Calculations on In₂Ga₂NAs₃ (R3m) with PET-OMat-S (machine-learned potential) (remark: doubtful: the cell is unstable against strain in DFT) yield an elastic constant C11 of 6.26 GPa, an elastic constant C12 of 115.3 GPa, an elastic constant C13 of 36.34 GPa, an elastic constant C33 of 125.2 GPa and an elastic constant C44 of 23.36 GPa.
With PBE+D3, we obtain for W₅B₂₁ (tungsten boride) (P6₃/m) (remark: in the model cell's axes, which needn't be the real crystal's) an elastic constant C11 of 636 GPa, an elastic constant C12 of 113 GPa, an elastic constant C13 of 152 GPa, an elastic constant C33 of 554 GPa, an elastic constant C44 of 273 GPa and an elastic constant C66 of 262 GPa.
With GGA-PBEsol, we obtain for NaRbLa₂O₄ (sodium rubidium lanthanum oxide) (P6̄m2) (remark: doubtful: the cell is unstable against strain in DFT) an elastic constant C11 of 150.5 GPa, an elastic constant C12 of 74.65 GPa, an elastic constant C13 of 27.06 GPa, an elastic constant C33 of 103.3 GPa and an elastic constant C44 of -7.18 GPa.
With PBEsol+D3, we obtain for Ba₂HgP₂ (barium mercury phosphide) (I4/mmm) an elastic constant C11 of 61.77 GPa, an elastic constant C12 of 29.32 GPa, an elastic constant C13 of 0.82 GPa, an elastic constant C33 of 67.49 GPa and an elastic constant C44 of -1.51 GPa.
Calculations on CsRb₂TaSe₄ (cesium rubidium tantalum selenide) (I4̄2m) with GGA-PBEsol (remark: doubtful: the cell is unstable against strain in DFT) yield an elastic constant C11 of 34.81 GPa, an elastic constant C12 of 3.62 GPa, an elastic constant C13 of 3.30 GPa, an elastic constant C33 of 35.81 GPa and an elastic constant C44 of -4.01 GPa.
Calculations on KLi₂Sb (potassium lithium antimonide) (R3̄m) with PET-OMAD-S+D3(BJ) (machine-learned potential) yield an elastic constant C11 of 74.72 GPa, an elastic constant C12 of 1.59 GPa, an elastic constant C13 of 10.59 GPa, an elastic constant C33 of 1.58 GPa and an elastic constant C44 of 13.35 GPa.
Calculations on cubic SiB₆ with revPBE (remark: from a calculation that gave no moduli) yield an elastic constant C11 of 396 GPa, an elastic constant C12 of 21.6 GPa, an elastic constant C13 of 21.6 GPa, an elastic constant C33 of 396 GPa, an elastic constant C44 of -10.4 GPa and an elastic constant C66 of -10.4 GPa.
With r²SCAN, we obtain for MnC₄N₆ (P4₂/mnm) (remark: not the ground state) an elastic constant C11 of 18.95 GPa, an elastic constant C12 of 22.11 GPa, an elastic constant C13 of 38.34 GPa, an elastic constant C33 of 165.5 GPa, an elastic constant C44 of 4.23 GPa and a largest spin moment on one atom of 4.500 μB. Experiment gives MnC4N6 (Pnnm) an ordered moment of 4.61 μB (for Mn, neutron powder diffraction).
With PET-MAD-S 1.6 (machine-learned potential), we obtain for Pb₂SnSiAs₄ (I4̄2m) an elastic constant C11 of 37.03 GPa, an elastic constant C12 of 37.17 GPa, an elastic constant C13 of 41.91 GPa, an elastic constant C33 of 88.43 GPa and an elastic constant C44 of -44.41 GPa.
Calculations on FePtSi (iron platinum silicide) (P6₃/mmc) (constrained to the FeNiSi lattice) with PET-OMat-S (machine-learned potential) yield an elastic constant C11 of 458.1 GPa, an elastic constant C12 of 575.2 GPa, an elastic constant C13 of 255.2 GPa, an elastic constant C33 of 622.8 GPa and an elastic constant C44 of 93.06 GPa.